AgCuGa2Se4 (I-4) by HSE06 with spin–orbit coupling => intrinsic σ/τ at 900 K 0.0018 ×10¹⁸ per Ω m s
Zr3Al3N (Fd-3m) by DFT-r2SCAN => density 5.31 g/cm3, E_compound − E_competing phases 38 meV/atom, E_coh 5.60 eV per atom, density of states at the Fermi level 0.47 per eV per atom
Sr₂PtAu₃ (Pmm2) by DFT-r2SCAN => K0 63 GPa
C₆H₁₀CoN₂O₈ (C2/c) by r2SCAN+U+rVV10 => stiffness coefficient c44 3.7 GPa, stiffness coefficient c55 21.2 GPa, stiffness coefficient c66 8.1 GPa, stiffness coefficient c15 8.8 GPa, stiffness coefficient c25 -4.6 GPa, stiffness coefficient c35 24.5 GPa
LaWN₃ (P4mm) by DFT-r2SCAN => W–N nearest-neighbor distance 1.79 Å, La–N nearest-neighbor distance 2.54 Å
Sr3Zn6Al3Si2Ge (C2) by vdW-DF2 => density of states N(E) averaged over approximately EF ± 0.4 eV 0.235 states/eV per atom
LaY₃Al₈ (P3m1) by DFT-r2SCAN => K0 80 GPa
Cu₂ZnGeTe₄ (Ama2) by DFT-PBEsol => volume 26.5 A^3/atom
La₄O₄Se₂S (Amm2), at a temperature of 600 K by DFT-r2SCAN => median heat-carrier speed in the least thermally conductive direction 1.7 km/s, median lifetime of heat-carrying phonons along the direction of lowest thermal conductivity 9.8 ps
Ca3LaRh8 (R3m) by DFT-r2SCAN => g(EF) 0.91 per eV per atom
AgZn(SeO₄)₂ (C2/m) by DFT-r2SCAN => volume 13.3 A^3/atom
Cs₂MgSn₃Se₈ (P2₁2₁2₁), structure relaxed with r2SCAN+rVV10 by r2SCAN0 => calculated minimum direct band gap 3.03 eV; vs measured: band gap 1.92 eV (orthorhombic)
Sr2AsI (R-3m), +3% uniaxial strain along [1-100] by DFT-HSE06 => softest optical mode frequency at q = 0 (negative if unstable) 47.88 cm^-1
W₂Mo₂Se₃Te₅ (Cm), under 4 GPa pressure by mTASK => calculated band gap Eg 0.91 eV
MgLaNiSi₂ (I4̄m2) by DFT-r2SCAN => density 5.018 g/cm3, mean NN distance 2.618 Å, a 4.174 Å, c-axis lattice parameter 10.57 Å, avg. NN distance at the Ni site (4 neighbors) 2.531 Å
gamma-Ni₃₁Si₁₂, neutral Si vacancy (site 5 of 5), supercell of 43 atoms by DFT-PBEsol => density of states N(E) averaged over approximately EF ± 0.4 eV 0.759 states/eV per atom
Sr₃Mg₂Pd₄ (C2/m) by DFT-r2SCAN => N_4d(EF) of Sr in states/(eV·Sr atom) 0.54, N_4d(EF) of Pd in states/(eV·Pd atom) 0.16
SrAl₄O₇ (C2/c), holes by HSE06 with spin–orbit coupling => Seebeck coefficient at 300 K and a carrier concentration of 1e+18 cm⁻³ 684 μV K⁻¹, Seebeck coefficient at 300 K and a carrier concentration of 1e+19 cm⁻³ 486 μV K⁻¹, Seebeck coefficient at 300 K and a carrier concentration of 1e+20 cm⁻³ 286 μV K⁻¹, Seebeck coefficient at 300 K and a carrier concentration of 1e+21 cm⁻³ 72 μV K⁻¹
Cmcm NbB(010) on F-43m SiGe(110) by r2SCAN+rVV10 => shortest nearest-neighbour distance across the interface 2.25 Å, interface dipole potential -1.29 eV
TaMoSe₃Te (P3m1) by vdW-DF2 => enthalpy of formation -0.52 eV per atom
CuBi (Pmma) by r2SCAN+rVV10 => distance between nearest copper atoms 2.55 Å, Cu–Bi nearest-neighbor distance 2.67 Å
chalcopyrite CuInSe₂ (I4̄2d) by rev-vdW-DF2 => compressional wave velocity vp 3.87 km/s, transverse sound velocity 1.91 km/s, Debye characteristic temperature 216 K; vs measured: longitudinal speed of sound 3.77 km/s (diamond-like, literature experiment), transverse speed of sound 1.982 km/s (polycrystal, 295 K, ultrasonic pulse-echo), Debye temperature 221.9 K (chalcopyrite)
TaGe2 (P6222) by DFT-HSE06 (remark: without LO-TO splitting) => highest-frequency Γ mode without LO–TO splitting 256 cm^-1
Rb₂PdI₂Cl₄ (I4/mmm) by DFT-r2SCAN => r2SCAN gap without SOC 0.74 eV
Ni₂In₂O₇ (Fd3̄m), temperature: 900, bands: hse06, carriers: electrons, doping: 19 by phonons at Γ and the response to a field (r2SCAN+U) => static dielectric constant used in AMSET 17.4, effective POP energy 39 meV
TiVCoAl (F4̄3m) by DFT-r2SCAN => CBM effective mass 2.40 m₀
Ag₃ZrF₈ (Pm3̄m) by DFT-r2SCAN => g(EF) 0.70 per eV per atom
TiTa4N6 (P6322), gap: HSE06, wavelength: 248, period: 100, width: 30, height: 150 by PBEsol, with independent particles => 248 nm refractive index (RI) of the film 2.85, extinction coefficient κ of the film at a wavelength of 248 nm 1.81
Ag2In2Se3S (C2) by r2SCAN+rVV10 => energy offset between the first and second valence bands 0.07 eV
C16H20Br4CdN6O8 (P-1) by r2SCAN+rVV10 => volume 11.0 A^3/atom
Sr3PbSe4 (P4/mmm) by DFT-HSE06 => calculated band gap Eg 1.79 eV
Hf₂Pd₂InSb (I4̄2d), (101) slab, outermost layer HfSb, subsurface Pd, from the bulk band edges by DFT-HSE06 => valence band maximum below the vacuum level 4.21 eV